The first ionisation energy is 10.44 eV for Hg and 8.96 eV for Pt.